Calculated properties

r2SCAN shifted to the HSE06 gap run on SrNbVO6 (P3, #143) finished: long-wavelength index of refraction = 2.10, electronic part of the relative permittivity (ε_el) = 4.40, real refractive index (589 nm) = 2.17, static electronic birefringence = 0.271, Δn at 589 nm = 0.312, Abbe number = 21
r2SCAN+rVV10 run on Fm-3m VN(100) on R-3m GeSb2Te4(0001) finished: shortest interfacial contact distance = 3.08 Å
r2SCAN+rVV10 run on amorphous silicon lanthanum boron oxynitride (Si0.78La0.16B0.06O0.868N0.682) (remark: a learned potential made the glass) finished: P-wave velocity V_P = 6.52 km s⁻¹, transverse acoustic velocity = 3.70 km s⁻¹
GGA-PBEsol run on Zr2Ga3 (Fdd2, #43) finished: atomic volume = 17.6 A^3/atom [lab value: volume 17.85 Å³/atom (diffraction)]
r²SCAN run on Sr2BiScO6 (R-3) finished: Bader partial charge averaged over Sr sites = 1.63 e, Bader partial charge averaged over Bi sites = 2.62 e, Bader partial charge averaged over Sc sites = 2.10 e, Bader partial charge averaged over O sites = -1.33 e
HSE run on RbCaCl3 (R-3c, #167) finished: theoretical band gap E_g = 6.70 eV
HSE12s run on (11-20)-oriented BaMgCu2 surface (R-3m, #166), d_slab = 6.8 Å finished: vacuum work function = 2.88 eV
r²SCAN run on Ti4Ta2Nb2W (P-1, #2) finished: width of the hyperbolic frequency range = 0.00 eV, average interband ε₂ between 800 and 2500 nm = 57
HSE run on TaPtCu4 (F-43m, #216) finished: N(E) within ~0.2 eV of E_F = 0.382 states/eV per atom, polycrystalline shear modulus in the Voigt-Reuss-Hill approximation = 92.31 GPa, Young's modulus (Voigt–Reuss–Hill average) = 240.3 GPa, single-crystal elastic constant C11 = 328.8 GPa, single-crystal elastic constant C12 = 138.9 GPa, single-crystal elastic constant C44 = 90.60 GPa
r²SCAN run on Mg5Ta3N8 (R-3m) finished: Drude plasma frequency = 3.31 eV, root-mean-square Fermi velocity = 5.31 ×10⁵ m/s, resistivity–mean free path product (ρλ) = 24.2 ×10⁻¹⁶ Ω m², ω_p,min = 2.69 eV, largest principal plasma frequency = 3.59 eV, best-axis ρλ = 21.5 ×10⁻¹⁶ Ω m²
r2SCAN shifted to the HSE06 gap run on LaHfF7 (P21, #4) finished: direct absorption edge (α = 1 μm⁻¹) = 9.30 eV, theoretical absorption onset energy minus bandgap = 0.02 eV, direct absorption edge (α = 10 μm⁻¹) = 9.41 eV, optical absorption coefficient for vertical transitions at a wavelength of 589 nm = 0.00 per μm, limiting efficiency of a 0.5-micrometre-thick solar cell based on the direct absorption spectrum = 0.0 %
r²SCAN run on Sc3Pt2Au (P4/mmm), (001) surface, ending in Au over Sc finished: vacuum work function = 4.52 eV
r2SCAN+rVV10 run on LiICl4 (P21/c, #14) finished: conduction-band effective mass = 0.83 m₀
r2SCAN+DMFT at 600 K with a fixed double counting run on Co2B (P6222, #180), double counting: fixed, kelvin: 600 finished: spectral weight on magnetic ions normalised to the total at the poorer edge of the DMFT energy gap, assigned 0 if there is no gap or a broad band sets it = 0.00 %
G₀W₀@r2SCAN run on Sr2Au2Sn (Immm) finished: G0W0 electron lifetime at 2 eV = 7.9 fs, hot-electron inelastic mean free path at 2 eV calculated with G0W0 = 3.9 nm, hot-electron inelastic mean free path at 5 eV calculated with G0W0 = 0.89 nm, G0W0 quasiparticle lifetime of holes 2 eV below the Fermi level = 5.2 fs, inelastic mean free path (IMFP) of 2 eV holes from G₀W₀ = 3.5 nm
r²SCAN run on CsCl-type ScAs (Pm-3m) (remark: doubtful) finished: mean magnitude of the group velocity on the Fermi surface = 3.116 10⁵ m/s
r²SCAN run on Ca3Ni4Ga4 (I-43m), (110) surface, ending in Ni over CaNi2Ga2 finished: vacuum work function = 3.78 eV
r2SCAN+rVV10 run on C10H18N2O6Zn2 (P21/c) finished: main component V_zz of the EFG tensor at N = -7.23 ×10²¹ V/m², η_Q(N) = 0.02, absolute value of eQV_zz/h at the nitrogen nucleus = 3.57 MHz, highest N NQR frequency = 2.69 MHz, main component V_zz of the EFG tensor at Zn = 4.38 ×10²¹ V/m², η_Q(Zn) = 0.58
r2SCAN shifted to the HSE06 gap run on SrMg2F6 (P-31m, #162) finished: direct absorption edge (α = 1 μm⁻¹) = 9.50 eV, theoretical absorption onset energy minus bandgap = 0.12 eV, direct absorption edge (α = 10 μm⁻¹) = 9.91 eV, optical absorption coefficient for vertical transitions at a wavelength of 589 nm = 0.00 per μm, limiting efficiency of a 0.5-micrometre-thick solar cell based on the direct absorption spectrum = 0.0 %
r²SCAN run on MoMn2GeN (P4/mbm, #127) finished: atomic volume = 12.4 A^3/atom
DFT-LDA run on In3Ga3Al2As8 (R3m, #160), neutral As vacancy (site 4 of 8), vs. pure elements, 64 atoms/cell (remark: doubtful: it includes the strain energy of another functional's geometry) finished: formation enthalpy = 2.30 eV
DD-RSH-CAM run on Rb3Tl2I5 (C2/m), Pb on Tl's site finished: charge-state transition level (-2/-3) referenced to the VBM = 4.76 eV, charge-state transition level (-2/-3) under the CBM = 0.04 eV
HSE06+BSE run on CaB2F8 (P-3m1) finished: binding energy of the lowest zero-momentum exciton = 1.927 eV, excitation energy of the lowest-lying bright excitonic state = 8.611 eV, BSE refractive index at 589 nm = 1.413 [lab value: CaB2F8 (Pbca): refractive index 1.36 (single crystal, at 589 nm, middle principal value)]
HSE06 with spin–orbit coupling run on Ba5ZrN4F2 (Amm2, #38), p-type conduction finished: Seebeck coefficient (1e+18 cm⁻³ doping, 300 K) = 578 μV K⁻¹, Seebeck coefficient (1e+19 cm⁻³ doping, 300 K) = 380 μV K⁻¹, Seebeck coefficient (1e+20 cm⁻³ doping, 300 K) = 183 μV K⁻¹, Seebeck coefficient (1e+21 cm⁻³ doping, 300 K) = 60 μV K⁻¹